- Ba₂Sr₂O(O₂)₃ (space group P4/mmm): hybrid DFT (HSE06) mean atomic volume 16.1 Å^3/atom
- MnFe₁₁Pt₄Pd₂Ni₂ (space group I4mm): DFT-PBEsol mean atomic volume 12.4 Å^3/atom
- CoNi2 (space group I4/mmm), +1% biaxial strain in the (001) plane: DFT (r2SCAN) mean atomic volume 10.7 Å^3/atom
- La₂LuScO₆ (space group P2₁/c): DFT-PBEsol mean atomic volume 13.7 Å^3/atom
- Ca2Ti3O8 (space group C2/m): DFT (r2SCAN) mean atomic volume 12.3 Å^3/atom
- CsFeTe₂ (space group I4̄m2): r²SCAN+rVV10 mean atomic volume 35.0 Å^3/atom
- KAgZrTe₃ (space group P2₁/m): r²SCAN+rVV10 mean atomic volume 30.6 Å^3/atom
- Sr₂Ag₂AsP (space group P6̄m2): DFT (r2SCAN) mean atomic volume 24.1 Å^3/atom
- Ta₃Nb₂ (space group I4/mmm): DFT (r2SCAN) mean atomic volume 18.0 Å^3/atom
- ZrFe₆Al₆ (space group Immm): DFT (r2SCAN) mean atomic volume 13.7 Å^3/atom
- RbKOsO₂F₄ (space group Cm), at 12 GPa: DFT (r2SCAN) mean atomic volume 12.7 Å^3/atom
- enargite-type copper thiophosphate: vdW-DF3-opt2 mean atomic volume 17.3 Å^3/atom [observed: volume 17.52 Å³/atom (diffraction)]
- ZrMo₂Ga₄ (space group I4/mmm), no spin: DFT (r2SCAN) mean atomic volume 16.1 Å^3/atom
- Sr₂CdO₂Br₂ (space group C2/m): DFT (r2SCAN) mean atomic volume 23.2 Å^3/atom
- lithium aluminum disulfide (space group R3̄m): DFT (r2SCAN) mean atomic volume 15.8 Å^3/atom
- GdC2 (space group I4/mmm): DFT (LDA) mean atomic volume 13.6 Å^3/atom
- KCmW₂O₈ (space group C2/c): DFT (r2SCAN) mean atomic volume 13.7 Å^3/atom
- Al₅As₄Sb (space group I4̄), +2.25% uniaxial strain along [001]: GFN1-xTB (tight binding) mean atomic volume 22.5 Å^3/atom
- Rb₂PdCr₂Te₄ (space group Pm): r²SCAN+rVV10 mean atomic volume 28.9 Å^3/atom
- MgZn3Te4 (space group R3m): vdW-DF3-opt2 mean atomic volume 29.6 Å^3/atom
- YIrB₄ (space group I4/mmm): DFT (r2SCAN) mean atomic volume 11.0 Å^3/atom
- InAlTe₃ (space group Cmc2₁): PBEsol+D3(BJ) mean atomic volume 30.4 Å^3/atom
- Zn5SeS4 (space group I-4m2): hybrid DFT (HSE06) mean atomic volume 20.6 Å^3/atom
- La₃Ir₂ (space group R3̄m): DFT (r2SCAN) mean atomic volume 31.7 Å^3/atom